Computed values

According to r²SCAN+rVV10, Eu2PI (R-3m) has a volume of 31.0 Å³ per atom. When Eu2PI (R-3m) is measured, the volume is 32.98 Å³/atom (diffraction).
At the DFT-r2SCAN level, MgAuGe (F-43m) shows an electrons per atom (filled shells, Au 5d) of 9.7, a band centre from the Fermi level (filled shells, Au 5d) of -5.35 eV, an electrons per atom (filled shells, Ge 4s) of 1.7, a band centre from the Fermi level (filled shells, Ge 4s) of -8.32 eV, an electrons per atom (filled shells, Ge 4p) of 3.4 and a band centre from the Fermi level (filled shells, Ge 4p) of -2.92 eV.
At the r²SCAN shifted to the HSE06 gap level, TlAg2AlF6 (R-3) shows a refractive index at long wavelengths of 1.72, an electronic permittivity of 2.97, a refractive index at 589 nm of 1.76, a birefringence at long wavelengths of 0.069, a birefringence at 589 nm of 0.088 and a Abbe number of 28.
At the DFT-PBEsol level, PbZnSe2 (P4/mmm) shows a density of states within about 0.2 eV of the Fermi level of 0.323 states/eV per atom.